Computed values

Crystal; Space group; System; Method; Remark; Result; lab value
VCl2·2H2O; C2/m; -; r2SCAN+U+rVV10; -; calculated electronic band gap 3.02 eV; -
calcium zirconium oxide CaZrO3; R3c; -; HSE06+BSE; -; "lowest direct exciton binding energy 0.758 eV; EX (lowest bright state) 5.489 eV; real part of the complex refractive index at 589 nm with excitonic effects 2.142"; CaZrO3 (orthorhombic perovskite, Pnma): refractive index 2.06 (at 589 nm, greatest principal value)
Ti-Co compound TiCo8; I4/mmm; -; r²SCAN; -; total magnetic moment per atom 1.38 Bohr magnetons per atom; -
Li6O2(O2); P21/c; -; r²SCAN; -; calculated Eg^dir 4.61 eV; -
lanthanum hafnium selenide LaHfSe3; C2/m; -; r2SCAN+rVV10; -; average volume per atom 25.7 Å^3/atom; -
V-Cr-Ni compound V3Cr2Ni; P4/mmm; -; r²SCAN; metallic, and in good metals electrons carry most of the heat; "bulk-to-shear modulus ratio 2.13; longitudinal acoustic velocity 5.89 km/s; transverse wave speed cT 3.16 km/s; mean sound speed 3.53 km/s; characteristic Debye temperature Θ 453 K; lower limit of lattice thermal conductivity 1.3 W/(m K)"; -
BaPtGaSnGe; Amm2; (2,2) superlattice; r2SCAN+SOC; -; average DOS within approximately ±0.4 eV of the Fermi level 0.345 states/eV per atom; -
NaCaPO4; Pnma; -; PBEsol ΔSCF, scaled to measurement; -; est. first 4f-to-5d transition energy of Ce(III) in absorption 3.63 eV; -
W-Co-Al compound W2Co3Al3; P4mm; -; MACE-MPA-0 (machine-learned potential); -; B0 175 GPa; -
strontium manganese oxide Sr2MnO3; Immm; -; PBEsol+SOC; -; total magnetic moment per atom 0.57 Bohr magnetons per atom; -
potassium calcium zirconium selenide K2CaZrSe4; P2/m; -; PET-MAD-S 1.6 (machine-learned potential); -; lowest zone-center optical phonon frequency (negative if imaginary) 49.25 cm^-1; -
C7H13NO8; P21; -; r2SCAN+rVV10; -; calculated electronic band gap 4.85 eV; -
LaLuH2O2S2; Pm; -; HSE06+BSE; doubtful; "lowest direct exciton binding energy 0.488 eV; real part of the complex refractive index at 589 nm with excitonic effects 2.323"; -
La2Ir2Ni; Immm; +1.5% biaxial strain in the (001) plane; PET-OMat-S (machine-learned potential); without LO-TO splitting; ω_max(Γ) 206 cm^-1; -
BaMn(SeO4)2; R-3; -; r2SCAN+U; -; total magnetic moment per atom 0.42 Bohr magnetons per atom; -
GaP (110)/AlAs (110); -; -; r2SCAN+rVV10 with HSE06 band edges; -; valence band offset ΔEv (positive if lower in AlAs) 0.03 eV; -